YOCl (R-3m) was studied in r²SCAN, where its bandgap (r2SCAN, SOC not included) equals 4.78 eV. Experiment gives Ag3PS4 (Pmn21) a band gap of 2.43 eV (powder, diffuse reflectance). Within r²SCAN, Ag3PS4 (P-43n) is found to have a bandgap (r2SCAN, SOC not included) of 1.21 eV. Within r²SCAN, Tl2SrNb2O7 (C2/m) is found to have a bandgap (r2SCAN, SOC not included) of 1.81 eV. Ac2SF4 (R-3m) was studied in r²SCAN, where its bandgap (r2SCAN, SOC not included) equals 4.71 eV.